Formula	Symmetry	Functional	Remark	Result	expt.
FeV2B2	P4/mbm	r2SCAN meta-GGA	-	distance to the convex hull 51 meV atom⁻¹; cohesive energy of the solid 5.96 eV per atom; density of states at the Fermi energy 0.40 per eV per atom; Sommerfeld parameter γ from the bare DOS at E_F 4.65 mJ/(mol K²); ρ_calc 6.35 g cm⁻³	-
GaN	Cmc21	r2SCAN meta-GGA	-	orientation-averaged linear thermal expansion coefficient α_L(300 K) 3.470 ×10⁻⁶ K⁻¹; Grüneisen coefficient at a temperature of 300 K 0.804; Cp (300 K) 35.14 J/(mol K); entropy (298.15 K) 32.06 J/(mol K)	GaN (P63mc): linear thermal expansion coefficient 5.6 10⁻⁶/K, heat capacity 35.4 J/(mol K) (single crystal, 298 K, DSC), standard entropy 36.4 J/(mol K) (at 298 K, by low-temperature heat-capacity calorimetry)
CaIr2Ga2	I4/mmm	r2SCAN meta-GGA	-	distance to the convex hull 0.0 meV atom⁻¹; cohesive energy of the solid 5.06 eV per atom; density of states at the Fermi energy 0.23 per eV per atom; Sommerfeld parameter γ from the bare DOS at E_F 2.75 mJ/(mol K²); ρ_calc 10.33 g cm⁻³; ΔE_f with SOC -0.639 eV per atom	-
CuMo3	Cmmm	r2SCAN meta-GGA	-	lowest zone-centre optic mode frequency (negative when imaginary) 80.66 cm^-1; orientation-averaged linear thermal expansion coefficient α_L(300 K) 7.458 ×10⁻⁶ K⁻¹; Grüneisen coefficient at a temperature of 300 K 1.952; Cp (300 K) 96.36 J/(mol K); entropy (298.15 K) 125.08 J/(mol K)	-
Al3WSc2	R-3m	PBEsol, quasi-harmonic to first order, at constant pressure, with the electrons' part, if any	-	heat capacity at constant pressure at 300 K by PBEsol 139.8 J/(mol K)	-
In4Au2Ca	Cmmm	r2SCAN meta-GGA	-	distance to the convex hull 119 meV atom⁻¹; cohesive energy of the solid 3.03 eV per atom; density of states at the Fermi energy 0.29 per eV per atom; Sommerfeld parameter γ from the bare DOS at E_F 4.83 mJ/(mol K²); ρ_calc 8.77 g cm⁻³; ΔE_f with SOC -0.385 eV per atom	-
SnMgTeO6	P-31c	r2SCAN meta-GGA	-	heat capacity at 50 K and constant volume 13.5 J/(mol K); heat capacity at 100 K and constant volume 49.5 J/(mol K); heat capacity at 200 K and constant volume 118.8 J/(mol K); heat capacity at 298 K and constant volume 160.2 J/(mol K); heat capacity at 600 K and constant volume 204.3 J/(mol K); heat capacity at 1000 K and constant volume 216.9 J/(mol K)	-
Ti2NbPd	Fm-3m	PBEsol+DMFT	-	Sommerfeld coefficient 14.168 mJ/(mol K²)	-
2H-Au	-	r2SCAN, harmonic	-	r2SCAN first phonon gap ω_top/ω_bottom (no gap = 1) 1; zero-point energy (ZPE) calculated with r2SCAN 15.1 meV atom⁻¹; harmonic vibrational entropy at 298 K from r2SCAN 50.7 J/(mol K)	Au (Fm-3m): standard entropy 47.4 J/(mol K) (298.15 K, evaluated compilation)
amorphous GeTeS (atomic ratio Ge:Te:S = 19:72:9)	-	r2SCAN+rVV10	a learned potential made the glass	vibrational entropy at 300 K 5.66 k_B per atom; ZPE 21.6 meV atom⁻¹	-
Pd14BiSb	P4/mmm	r2SCAN meta-GGA	-	distance to the convex hull 29 meV atom⁻¹; cohesive energy of the solid 4.06 eV per atom; density of states at the Fermi energy 0.80 per eV per atom; Sommerfeld parameter γ from the bare DOS at E_F 30.2 mJ/(mol K²); ρ_calc 11.99 g cm⁻³; ΔE_f with SOC -0.151 eV per atom	-
CuRh2Y3	P4/mmm	r2SCAN meta-GGA	-	distance to the convex hull 24 meV atom⁻¹; cohesive energy of the solid 5.18 eV per atom; density of states at the Fermi energy 0.62 per eV per atom; Sommerfeld parameter γ from the bare DOS at E_F 8.70 mJ/(mol K²); ρ_calc 7.32 g cm⁻³	-